First-principles data

| compound | space group | theory | result | expt. |
|---|---|---|---|---|
| TaW | Cm | r2SCAN | ħΩ_p 6.6 eV; v<sub>F</sub>,rms 0.65 ×10⁶ m/s; logarithmic average phonon frequency ω<sub>log</sub> 16 meV; ħω̄_2 18 meV; λ⟨ω²⟩ 110 meV²; phonon energy at 50% of the integrated e-ph coupling strength λ 18 meV | - |
| MgRhIr<sub>2</sub> | No. 44 | PBEsol + SOC | plasma frequency along the a axis 6.6 eV; b-axis plasma energy 3.5 eV; c-axis plasma frequency 4.9 eV | - |
| CaPd<sub>2</sub>Ge<sub>2</sub> | No. 139 | r2SCAN | ħΩ_p 5.5 eV; v<sub>F</sub>,rms 0.66 ×10⁶ m/s; Fermi-level density of states g(E<sub>F</sub>) summed over spin 0.50 per eV per atom; electron-phonon coupling strength 0.60; electron–phonon transport coupling constant λ<sub>tr</sub> 0.64; phonon energy at 50% of the integrated transport EPC strength λ<sub>tr</sub> 9.1 meV | electron–phonon coupling constant 0.51 (by McMillan's formula, inverted McMillan formula from Tc and the Debye temperature) |
| CaAu | No. 63 | r2SCAN | ħΩ_p 4.9 eV; v<sub>F</sub>,rms 0.58 ×10⁶ m/s; Fermi-level density of states g(E<sub>F</sub>) summed over spin 0.68 per eV per atom; electron-phonon coupling strength 0.35; electron–phonon transport coupling constant λ<sub>tr</sub> 0.33; phonon energy at 50% of the integrated transport EPC strength λ<sub>tr</sub> 7.6 meV | - |
| HoPtSi | No. 62 | r2SCAN | plasma frequency along the a axis 3.5 eV; b-axis plasma energy 5.1 eV; c-axis plasma frequency 3.9 eV | - |
| Mg4RhPtSi2 | P-6m2 | PBEsol + SOC | plasma frequency along the a axis 5.8 eV; c-axis plasma frequency 0.97 eV | - |
| CrB-type VB | Cmcm | r2SCAN | ħΩ_p 4.2 eV; v<sub>F</sub>,rms 0.45 ×10⁶ m/s; Fermi-level density of states g(E<sub>F</sub>) summed over spin 0.29 per eV per atom; electron-phonon coupling strength 0.20; electron–phonon transport coupling constant λ<sub>tr</sub> 0.20; phonon energy at 50% of the integrated transport EPC strength λ<sub>tr</sub> 40 meV | - |
| SrGa<sub>4</sub> | No. 139 | r2SCAN | ħΩ_p 4.8 eV; v<sub>F</sub>,rms 1.03 ×10⁶ m/s; Fermi-level density of states g(E<sub>F</sub>) summed over spin 0.17 per eV per atom; electron-phonon coupling strength 0.34; electron–phonon transport coupling constant λ<sub>tr</sub> 0.36; phonon energy at 50% of the integrated transport EPC strength λ<sub>tr</sub> 10 meV | - |
| LaRhSn | No. 189 | r2SCAN | ħΩ_p 2.7 eV; v<sub>F</sub>,rms 0.25 ×10⁶ m/s; logarithmic average phonon frequency ω<sub>log</sub> 11 meV; ħω̄_2 12 meV; λ⟨ω²⟩ 140 meV²; phonon energy at 50% of the integrated e-ph coupling strength λ 11 meV | - |
| NiCu<sub>3</sub> | No. 221 | r2SCAN | ħΩ_p 6.2 eV; v<sub>F</sub>,rms 0.60 ×10⁶ m/s; logarithmic average phonon frequency ω<sub>log</sub> 18 meV; ħω̄_2 22 meV; λ⟨ω²⟩ 51 meV²; phonon energy at 50% of the integrated e-ph coupling strength λ 21 meV | - |
| Zr2CS MAX phase | P63/mmc | r2SCAN | plasma frequency along the a axis 3.6 eV; c-axis plasma frequency 2.4 eV | - |
| La<sub>3</sub>Ni<sub>4</sub>Ga<sub>2</sub> | No. 12 | r2SCAN | ħΩ_p 2.9 eV; v<sub>F</sub>,rms 0.27 ×10⁶ m/s; Fermi-level density of states g(E<sub>F</sub>) summed over spin 0.85 per eV per atom; electron-phonon coupling strength 0.71; electron–phonon transport coupling constant λ<sub>tr</sub> 0.74; phonon energy at 50% of the integrated transport EPC strength λ<sub>tr</sub> 11 meV | - |
| TiTaN | No. 156 | r2SCAN | plasma frequency along the a axis 3.1 eV; c-axis plasma frequency 3.8 eV | - |
| HoIr2 | Fd-3m | r2SCAN | ħΩ_p 2.5 eV; v<sub>F</sub>,rms 0.29 ×10⁶ m/s; logarithmic average phonon frequency ω<sub>log</sub> 11 meV; ħω̄_2 12 meV; λ⟨ω²⟩ 54 meV²; phonon energy at 50% of the integrated e-ph coupling strength λ 10 meV | - |
| MgNb<sub>2</sub>B<sub>6</sub> | No. 191 | r2SCAN | ħΩ_p 4.5 eV; v<sub>F</sub>,rms 0.64 ×10⁶ m/s; logarithmic average phonon frequency ω<sub>log</sub> 40 meV; ħω̄_2 54 meV; λ⟨ω²⟩ 890 meV²; phonon energy at 50% of the integrated e-ph coupling strength λ 30 meV | - |
| Ni<sub>3</sub>Sn<sub>4</sub> | No. 166 | PBEsol + SOC | ħΩ_p 6.1 eV; v<sub>F</sub>,rms 0.83 ×10⁶ m/s; Fermi-level density of states g(E<sub>F</sub>) summed over spin 0.36 per eV per atom; electron-phonon coupling strength 0.23; electron–phonon transport coupling constant λ<sub>tr</sub> 0.23; phonon energy at 50% of the integrated transport EPC strength λ<sub>tr</sub> 14 meV | - |